Computed values

GaAgS₂ [Pmn2₁, #31] by r2SCAN shifted to the HSE06 gap => refractive index at long wavelengths 2.65, electronic permittivity 7.00, refractive index at 589 nm 2.84, birefringence at long wavelengths 0.035, birefringence at 589 nm 0.281, onset of direct absorption at 1 per μm 0.87 eV; vs measured: GaAgS2 (I-42d): electronic permittivity = 5.7 (optical reflectivity), size of the birefringence = 0.053 (single crystal, negative (ne < no)); GaAgS2 (chalcopyrite, I-42d): refractive index = 2.4 (mid-infrared)
TlLi₃ [Fm3̄m, #225] by r2SCAN => shear modulus 14.6 GPa, Young's modulus 36.8 GPa, Poisson ratio 0.26, density 5.11 g/cm³, hydrostatic bulk modulus 25.2 GPa, universal anisotropy index 3.5
SnAg₂MgTe₄ [I4̄, #82], uniaxially strained by -2.4% along [100] by HSE06 => volume 33.6 Å³/atom
Cu₄Y₃Ge₄ [Immm, #71] by r2SCAN => permittivity at 633 nm (ε1) 0.18, permittivity at 633 nm (ε2) 12
SnSiO3 [P2/c], (010) surface, ending in Sn2O2 (out of Sn2O6) over 4 O (out of Sn2O6) and 2 Si, from the bulk band edges by r2SCAN => surface electron affinity 3.07 eV
Sc4IrIn3 [P4/mmm] by PBEsol (remark: the magnetic order is undecided) => largest atomic moment 0.28 μB, magnetisation 0.00 T, size of the spin polarisation at Fermi level 0.00 %, lead of parallel spins over the best other order -2 meV per magnetic atom
delafossite CuInO2 [R-3m], +0.75% uniaxial strain along [11-20] by HSE06 => lowest optical phonon at the zone centre (negative if imaginary) 125.8 cm⁻¹
BaPd2Bi2 [I4/mmm] by r2SCAN+rVV10 => nearest neighbours (Pd–Bi) 2.74 Å, nearest neighbours (Ba–Pd) 3.73 Å